r2SCAN+rVV10 run on La4C2I5 (space group C2/m, #12) finished: magnetic moment per atom = 0.0 Bohr magnetons per atom
HSE06 run on BaAg2Se2 (space group I41/amd) finished: computed direct band gap = 2.83 eV
LAK run on TiSiO4 (space group F-43m) finished: computed Eg (direct) = 4.748 eV
PBE+D3(BJ) run on CdCl2-type CdBr2 (space group R-3m, #166) finished: softest optical mode frequency at q = 0 (negative if unstable) = 75.83 cm^-1, average lattice thermal conductivity at room temperature = 1.598 W/(m K), lattice thermal conductivity perpendicular to the c axis at room temperature = 2.075 W/(m K), phonon thermal conductivity along the c-axis at room temperature = 0.643 W/(m K), direction-averaged lattice contribution to the thermal conductivity at room temperature with every element isotopically pure = 1.603 W/(m K)
optB86b-vdW run on Pt2Te3 (space group Pmmn) finished: magnetic moment per atom = 0.0 Bohr magnetons per atom
HSE06@PBE run on ordered Cd0.5Zn0.5Se (space group P-4m2, #115) finished: computed electronic band gap = 1.5 eV [experiment: Cd0.5Zn0.5Se (alloy, F-43m): band gap = 2.1 eV (experimental value quoted from Adachi's 2009 compilation)]
PET-OMat-S+D3(BJ) (machine-learned potential) run on LiZnPS4 (space group I-4, #82) finished: atomic volume = 21 Å³/atom [experiment: volume = 20.96 Å³/atom (diffraction)]
optB86b-vdW run on Bi2O2S (space group Pnnm, #58) finished: crystal density = 9.01 g/cc